First-principles data

Formula, Space group, System, expt., Method, Remark, Result
LiAgAl2S4, "Pc, No. 7", -, -, "PET-MAD, harmonic (on a structure that the potential relaxed and DFT didn't)", -, ratio of the lowest phonon gap's upper edge to its lower (1 if there is no gap) by a learned potential 1.14; zero-point energy by a learned potential 47.4 meV per atom; vibrational entropy at 298 K by a learned potential 216.0 J/(mol K); harmonic heat capacity at 298 K by a learned potential 172.0 J/(mol K)
Ga3Ni2, "P-3m1, No. 164", -, -, DFT-PBEsol, -, lowest optical phonon at the zone centre (negative if imaginary) 128.7 cm⁻¹; mean linear thermal expansion coefficient at 300 K 12.60 10⁻⁶/K; thermal expansion coefficient across the c axis at 300 K 13.70 10⁻⁶/K; thermal expansion coefficient along the c axis at 300 K 10.39 10⁻⁶/K; mean Grüneisen parameter at 300 K 1.865; heat capacity at constant pressure at 300 K 120.35 J/(mol K)
pyrite-type platinum diantimonide (PtSb2), -, -, heat capacity = 68.6 J/(mol K) (298.15 K), DFT-PBEsol, -, lowest optical phonon at the zone centre (negative if imaginary) 74.01 cm⁻¹; mean linear thermal expansion coefficient at 300 K 7.987 10⁻⁶/K; mean Grüneisen parameter at 300 K 1.637; heat capacity at constant pressure at 300 K 72.96 J/(mol K); entropy at 298.15 K 111.09 J/(mol K)
TaSb2 (tantalum diantimonide), "C2/m, No. 12", -, -, DFT-PBEsol, -, lowest optical phonon at the zone centre (negative if imaginary) 94.34 cm⁻¹; mean linear thermal expansion coefficient at 300 K 7.510 10⁻⁶/K; mean Grüneisen parameter at 300 K 1.405; heat capacity at constant pressure at 300 K 72.87 J/(mol K); entropy at 298.15 K 109.44 J/(mol K)
Hf2CN, P4/mmm, -, -, DFT-PBEsol, -, lowest optical phonon at the zone centre (negative if imaginary) 157.8 cm⁻¹; mean linear thermal expansion coefficient at 300 K 5.671 10⁻⁶/K; thermal expansion coefficient across the c axis at 300 K 5.681 10⁻⁶/K; thermal expansion coefficient along the c axis at 300 K 5.651 10⁻⁶/K; mean Grüneisen parameter at 300 K 1.721; heat capacity at constant pressure at 300 K 77.72 J/(mol K)
MoNi3Al4, "Im-3m, No. 229", -, -, "a learned potential, quasi-harmonic to first order, at constant pressure, on a structure that the potential relaxed and DFT didn't", -, heat capacity at constant pressure at 300 K by a learned potential 180.8 J/(mol K)
La3Tl4Ge, "I4/mcm, No. 140", -, -, "a learned potential, quasi-harmonic to first order, at constant pressure, on a structure that the potential relaxed and DFT didn't", -, heat capacity at constant pressure at 300 K by a learned potential 200.8 J/(mol K)
NaH, Fm-3m, -, "linear thermal expansion coefficient = 64 10⁻⁶/K (300 to 673 K), heat capacity = 36.4 J/(mol K) (298.15 K, evaluated compilation), standard entropy = 40 J/(mol K) (cubic, 298 K)", DFT-PBE, doubtful, mean linear thermal expansion coefficient at 300 K 37.35 10⁻⁶/K; mean Grüneisen parameter at 300 K 1.284; heat capacity at constant pressure at 300 K 36.14 J/(mol K); entropy at 298.15 K 38.96 J/(mol K)
BaAc2PtO5, "P4/mbm, No. 127", element: Ba, -, "r²SCAN, harmonic, at constant volume", -, harmonic heat capacity at 298 K by r2SCAN 193.5 J/(mol K)
ZrNb3, Fm-3m, -, "Nb0.75Zr0.25 (alloy, Im-3m): Sommerfeld coefficient = 9.55 mJ/(mol K²) (average of two published values)", PBEsol with the coupling to phonons, -, Sommerfeld coefficient γ 60.13 mJ/(mol K²)
fluorite-type lutetium dihydride (LuH2), -, -, -, PET-OMAD-S (machine-learned potential), -, lowest optical phonon at the zone centre (negative if imaginary) 995.5 cm⁻¹; mean linear thermal expansion coefficient at 300 K -0.088 10⁻⁶/K; mean Grüneisen parameter at 300 K -0.017; heat capacity at constant pressure at 300 K 30.72 J/(mol K); entropy at 298.15 K 40.02 J/(mol K)
K3As, P63/mmc, -, -, DFT-PBEsol, -, entropy at 298.15 K 195.96 J/(mol K)
PbFCl-type zirconium oxysulfide (ZrOS), -, temperature: 300, -, "self-consistent phonons (a learned potential corrected by PBEsol, on DFT's structure as the potential relaxed it when warm)", -, vibrational entropy at 300 K by SCPH in a potential corrected to PBEsol 59.1 J/(mol K); temperature from which it is stable by SCPH in a potential corrected to PBEsol 0.0 K
SrSn4Te5, "I4/m, No. 87", temperature: 600, -, "PET-OMAD, anharmonic (SCPH), on a structure that the potential relaxed and DFT didn't", -, vibrational free energy at 600 K by SCPH in a learned potential -264.6 meV per atom; vibrational entropy at 600 K by SCPH in a learned potential 674 J/(mol K); temperature from which it is stable by SCPH in a learned potential 0.0 K
Ga4As3Sb, P3m1, -, -, DFT-PBEsol, -, entropy at 298.15 K 279.44 J/(mol K)
rock-salt scandium monoselenide (ScSe), -, -, -, DFT-PBEsol, -, mean linear thermal expansion coefficient at 300 K 14.16 10⁻⁶/K; mean Grüneisen parameter at 300 K 1.920; heat capacity at constant pressure at 300 K 49.20 J/(mol K); entropy at 298.15 K 69.66 J/(mol K)